Reported measurements

formula, source, volume of the conventional unit cell [Å³]
"CaCO3 (calcite, R-3c, hexagonal axes, 30 atoms per cell)", measured, 368
"V2Zr (MgZn2 type (C14), P63/mmc, 12 atoms per cell)", measured, 209
"Sr2MnMoO6 (rock-salt-ordered double perovskite, Fm-3m, Z = 4)", measured, 513
"V3Te4 (C2/m, Z = 2, diffraction)", measured, 312
"CaZn2Ge2 (ThCr2Si2 type, I4/mmm, 10 atoms per cell)", measured, 192
"BaMoO4 (I41/a, 24 atoms per cell, 298 K, diffraction)", measured, 400
"EuPd3S4 (Pm-3n, Z = 2, powder)", measured, 298
"Na3N (Pm-3m, 4 atoms per cell, 293 K, diffraction)", measured, 106
"CoMnSb (C1_b half-Heusler, F-43m, Z = 4, 298 K)", measured, 200
"Y5Mg5Al12Fe4Si6 (P4/mmm, 32 atoms per cell, 296 K, diffraction)", measured, 558
"(NH4)2NaFeF6 (Fm-3m, Z = 4, X-ray diffraction)", measured, 610
"HgSe (F-43m, Z = 4, diffraction)", measured, 224
"K2SO3 (P-3m1, Z = 2, cell quoted from ICSD 60762)", measured, 211
"Ta (cubic, Im-3m, 2 atoms per cell)", measured, 36
"ThMg2 (Fd-3m, 24 atoms per cell, diffraction)", measured, 629
"MnCuH20C6O16 (P-1, 44 atoms per cell, 293 K, diffraction)", measured, 386
"BeTe (sphalerite, F-43m, Z = 4)", measured, 177
"Rb2WCl6 (Fm-3m, Z = 4, synchrotron powder X-ray diffraction)", measured, 1010
"PdF2 (rutile type, P42/mnm, 6 atoms per cell)", measured, 82
"Er3InN (Pm-3m, 5 atoms per cell, diffraction)", measured, 106
"La3Te4 (I-43d, Z = 4, diffraction)", measured, 890
"Ba5Ga5Pb (P-6m2, Z = 1, diffraction)", measured, 342
"RhBe (B2, Pm-3m, Z = 1)", measured, 21
"HoSnAu (F-43m, Z = 4, diffraction)", measured, 291
"Rb2TeBr6 (Fm-3m, 36 atoms per cell, X-ray diffraction)", measured, 1230
"EuNi2P2 (I4/mmm, Z = 2, diffraction)", measured, 147
"CoPtF6 (LiSbF6 type, R-3, hexagonal axes, 24 atoms per cell, powder)", measured, 299
"YRu4P12 (Im-3, Z = 2)", measured, 518
"Fe2AgS3 (P21/c, Z = 4, diffraction)", measured, 494
"FeTe2ClO5 (P21/c, Z = 8, 291 K, diffraction)", measured, 1160
"MnGaNi2 (Fm-3m, Z = 4, polycrystal, 295 K, powder X-ray diffraction)", measured, 198
"SrFe2P4O14 (P-1, Z = 1, 298 K, diffraction)", measured, 255